Calculations on GaZnTa4 (space group P4/mcc, tetragonal) with r²SCAN yield a ρλ product along the least favorable axis of 22.1 ×10⁻¹⁶ Ω m².
With PET-OMat-S (machine-learned potential), we obtain for Zn_{Si} in Ni2MoSi2 (space group P4/mbm, tetragonal) (1 in 12) an energy of substitution of 0.77 eV.
With HSE06 + SOC, we obtain for Ag4Hg3Sn2Se9 (space group P1) a thermoelectric power of the undoped crystal at 600 K of -628 μV K⁻¹ and a thermoelectric power of the undoped crystal at 900 K of -449 μV K⁻¹.
With r²SCAN, we obtain for ZnIr5Mg2B2 (space group P4/mbm, tetragonal) an imaginary dielectric function ε_2 (interband only) at 0.5 eV of 37, an imaginary dielectric function ε_2 (interband only) at 0.75 eV of 30, an imaginary dielectric function ε_2 (interband only) at 1 eV of 21, an imaginary dielectric function ε_2 (interband only) at 1.25 eV of 17, an imaginary dielectric function ε_2 (interband only) at 1.5 eV of 16 and an imaginary dielectric function ε_2 (interband only) at 2 eV of 11.
With HSE, we obtain for Ru2Ni2La2PbSrO12 (space group P1, triclinic) a computed smallest direct gap of 2.11 eV.
Calculations on vacancy-ordered double perovskite PtRb2I6 with r²SCAN yield a crystallographic density D_x of 5.09 g cm⁻³, a formation energy with respect to competing phases of -48 meV/atom and a crystal binding energy relative to isolated atoms of 2.56 eV/atom.
Calculations on Nb2Ge (space group I4/mcm, tetragonal) with r²SCAN yield a shear modulus of elasticity of 94.2 GPa, a Young's modulus (Y) of 242 GPa, a Poisson's coefficient ν of 0.29, a crystallographic density D_x of 8.40 g cm⁻³, a hydrostatic bulk modulus of 189 GPa and a universal anisotropy index A^U of 0.19.
With r²SCAN+U+rVV10, we obtain for MnAgSbO4F2 (space group P2_1/c, monoclinic) a maximum on-site magnetic moment of 2.60 Bohr magnetons, a μ_0M_s of 0.32 T and an energy of the lowest non-ferromagnetic order relative to the ferromagnetic state of 1 meV per magnetic atom.
Calculations on ThCe3Rb4S8 (space group R-3m, rhombohedral) with r²SCAN+rVV10 yield a cerium 5d density of states at the Fermi energy per eV per cerium atom of 0.72, a cerium 4f density of states at the Fermi energy per eV per cerium atom of 1.85, a thorium 6d density of states at the Fermi energy per eV per thorium atom of 1.07, a thorium 5f density of states at the Fermi energy per eV per thorium atom of 0.20 and a sulfur 3p density of states at the Fermi energy per eV per sulfur atom of 0.048.
Calculations on NbS2 (space group P-6m2, hexagonal) (at 4 GPa) with rev-vdW-DF2 yield an average volume per atom of 19.0 Å3/atom.
Calculations on a nearest-neighbor S_{O}–Li_{i} pair in β-Ga2O3 with HSE (remark: S_O–Li_i(+5) may not be converged) yield a metastable E(4+/5+) - E_VBM of 1.48 eV and a metastable E_CBM - E(4+/5+) of 2.71 eV.
With HSE06 + SOC, we obtain for holes in Al2SnO4 (space group Ama2) a Seebeck coefficient α for a doping density of 1e+18/cm³ at 600 K of 788 μV K⁻¹, a Seebeck coefficient α for a doping density of 1e+19/cm³ at 600 K of 590 μV K⁻¹, a Seebeck coefficient α for a doping density of 1e+20/cm³ at 600 K of 392 μV K⁻¹ and a Seebeck coefficient α for a doping density of 1e+21/cm³ at 600 K of 199 μV K⁻¹.
Calculations on AlGa4AsP4 (space group Imm2, orthorhombic) with PET-OMat-S (machine-learned potential) (remark: without LO-TO splitting) yield a top zone-centre optical mode of 440 cm⁻¹.
Calculations on Li7Ba2 (space group R-3m) with r²SCAN yield a hyperbolic bandwidth of 0.00 eV and an average interband ε₂ between 800 and 2500 nm of 31.
Calculations on YSb(100) [Fm-3m] on KCl(100) [Fm-3m], fit 2 with r²SCAN+rVV10 yield a shortest film–substrate distance of 2.93 Å and an interface dipole potential step ΔV of 1.48 eV.
Calculations on C_{O} in PbOHCl (space group C2/m, monoclinic) with r²SCAN+rVV10 with HSE06 band edges yield an E(0/+) - E_VBM of 2.13 eV, an E_CBM - E(0/+) of 1.66 eV, an E(−/0) - E_VBM of 2.21 eV, an E_CBM - E(−/0) of 1.57 eV, an E(2−/−) - E_VBM of 2.49 eV and an E_CBM - E(2−/−) of 1.29 eV.
Calculations on AlTeO3F (space group P2_1/c, monoclinic) (at 600 K) with r²SCAN yield a median mean free path Λ of thermal energy carriers of 22 nm, a median group velocity v_g of the heat carriers of 2.9 km/s and a median relaxation time of heat-carrying phonons of 7.0 ps.
With GGA-PBEsol, we obtain for InKCs2Cl6 (space group R-3, rhombohedral) an average volume per atom of 32.2 Å3/atom.
With r²SCAN+rVV10, we obtain for ZrTlKS3 (space group P2_1/m, monoclinic) an average volume per atom of 25.0 Å3/atom.
With r²SCAN, we obtain for SnIn2SrO6 (space group R3, rhombohedral) a lowest q = 0 optical phonon frequency ν_opt (minus sign if imaginary) of 116.5 cm⁻¹, a mean clamped-ion dielectric constant of 4.108, a directionally averaged long-wavelength refractive index of 2.027 and an optical birefringence (extraordinary minus ordinary) of -0.048.
Calculations on amorphous Si92O8 (at.%, 2.261 g/cm3) with r²SCAN+rVV10 (remark: a learned potential made the glass) yield an average Born dynamical charge of oxygen of -2.89 e and an average Born dynamical charge of silicon of 0.25 e.
Calculations on LiNaK2SSe (space group Pmm2, orthorhombic) (-0.5% biaxial strain in the (100) plane) with r²SCAN yield an energy difference ΔE with respect to the unstrained lattice of 0.207 meV/atom and a half-trace of the in-plane stress tensor (compression negative) of -0.268 GPa.
With HSE, we obtain for Rh2PdZnO6 (space group Cmmm, orthorhombic) a computed VBM–CBM gap of 0.00 eV.
With LDA (VWN), we obtain for PdAgO2 (space group P63/mmc) a density of states within about 0.2 eV of the Fermi energy of 0.736 states/eV per atom.
With r²SCAN, we obtain for Ga2AuRh2 (space group P4/mbm, tetragonal) a N(E_F) of 0.42 per eV per atom.
With BEEF-vdW, we obtain for ceria (CeO2) (space group Fm-3m) an aggregate shear modulus of 63.0 GPa, a Young's modulus (isotropic average) of 167 GPa, an isotropic Poisson's ratio of 0.326, an elastic constant C11 of 309 GPa, an elastic constant C12 of 86.2 GPa and an elastic constant C13 of 86.2 GPa. Experimentally, it has a shear modulus of 82.7 GPa (cubic fluorite, ceramic, ultrasonic shear sound speed and XRD density), a Young's modulus of 249 GPa (fluorite, polycrystal, 298 K), a Poisson's ratio of 0.311 (cubic), a C11 of 403 GPa (fluorite, single crystal, 298 K) and a C12 of 105 GPa (Brillouin scattering).
Calculations on K6AsBi (space group P-6m2) (+1% biaxial strain in the (10-10) plane) with SCAN+rVV10 yield a computed lowest direct bandgap of 0.372 eV.
Calculations on GaRhCl6 (space group C2) with r²SCAN+rVV10 yield an average volume per atom of 22.3 Å3/atom.
Calculations on AgCu6 (space group I4/mmm, tetragonal) with r²SCAN yield a N(E_F) of 0.28 per eV per atom.
Calculations on CrF3 (space group P4/mbm, tetragonal) with r²SCAN+U yield an average electron effective mass of 1.30 mₑ.
Calculations on AlCu2SeS2 (space group Cc, monoclinic) with r²SCAN yield an incompressibility of 81 GPa.
With r²SCAN+rVV10, we obtain for MoWTeSeS2 (space group P3m1, trigonal) a W 5d orbital occupancy per atom of 4.9, a normalized first moment of the occupied W 5d projected density of states about E_F of -4.03 eV, a Mo 4d orbital occupancy per atom of 5.3, a normalized first moment of the occupied Mo 4d projected density of states about E_F of -3.38 eV, a Te 5s orbital occupancy per atom of 1.8 and a normalized first moment of the occupied Te 5s projected density of states about E_F of -11.65 eV.